crystal & symmetry & system & experimental value & method & remark & result \\
\hline
ScCu$_{5}$Al$_{7}$ & Imm2, no. 44 & - & - & DFT (r2SCAN) & - & electronic density of states at the Fermi level N(E$_{F}$) 0.23 per eV per atom \\
Li$_{2}$Ti$_{6}$O$_{13}$ (lithium hexatitanate) & C2/m, no. 12 & - & band gap = 3.52 eV (powder) & DFT (r2SCAN) & - & r2SCAN gap without SOC 3.43 eV \\
SrMg$_{2}$Bi$_{2}$ & I4/mmm, no. 139 & +1% biaxial strain in the (001) plane & - & PBEsol+D3 & - & lowest zone-center optical phonon frequency (negative if imaginary) 57.54 cm⁻¹ \\
tetragonal Hf$_{3}$Si$_{2}$ (100) deposited on phase III KNO$_{3}$ (11-20) & - & - & - & r2SCAN+rVV10 & - & minimum distance across the interface d$_{min}$ 1.80 angstrom; interface dipole potential -0.13 eV \\
BaLaFeTiO$_{6}$ & F-43m, no. 216 & - & - & hybrid DFT (HSE06) & - & ion-clamped dielectric constant 5.30; refractive index 2.30; birefringence Δn 0.000; normal-incidence reflectivity from ε$_{∞}$ 0.155; electronic dipole polarizability 17.5 Å³ per formula unit \\
SnGe$_{7}$Te$_{8}$ & R3m, no. 160 & holes & - & r2SCAN + SOC & The undoped crystal's own electrons and holes change the coefficient by 10 μV/K or more up to 10¹⁸ per cm³ at 600 K and up to 10¹⁹ at 900 K, and the second set's often at heavier doping and lower temperature too. Those values hang on the gap, and on giving electrons and holes the same relaxation time. r2SCAN usually makes a gap too narrow. HSE06 gives these bands a gap of 0.53 eV & 900 K Seebeck coefficient when doped to 1e+18 carriers per cubic centimeter 91 uV/K; 900 K Seebeck coefficient when doped to 1e+19 carriers per cubic centimeter 244 uV/K; 900 K Seebeck coefficient when doped to 1e+20 carriers per cubic centimeter 232 uV/K; 900 K Seebeck coefficient when doped to 1e+21 carriers per cubic centimeter 72 uV/K \\
Cu$_{2}$CdSnS$_{4}$ (copper cadmium tin sulphide) & Pmn2$_{1}$, no. 31 & Cu-on-Sn antisite (Cu$_\text{Sn}$) & - & r2SCAN with HSE06 band edges & - & unpaired electron number in the q = 0 state 3; unpaired electron number in the q = -1 state 2 \\
gamma-InSe & R3m & F on Se's site, site 3a at 0 0 0.28 & - & DD-RSH-CAM & - & charge-state transition level (1+/0) referenced to the VBM 1.05 eV; donor ionization energy (1+/0) 0.39 eV; acceptor ionization energy (0/1−) 1.10 eV; charge-state transition level (0/1−) under the CBM 0.34 eV \\